Calculations on B20 PtAl (P213) with optB86b-vdW yield a volume of 14.7 Å³/atom. Calculations on Pt2Ga3 (P-3m1) with SevenNet-0 (machine-learned potential) (remark: doubtful: it relaxed to a cell whose proportions differ from the given one's by over 8%) yield a volume of 17.0 Å³/atom. As measured, Pt2Ga3 (P-3m1) has a volume of 15.95 Å³/atom (diffraction). With MACE-MPA-0 (machine-learned potential), we obtain for HfSrO3 (Cmcm) a volume of 13.9 Å³/atom. Calculations on ZnBeS2 (P3m1) (+1% uniaxial strain along [0001]) with DFT (PBEsol) yield a volume of 16.8 Å³/atom.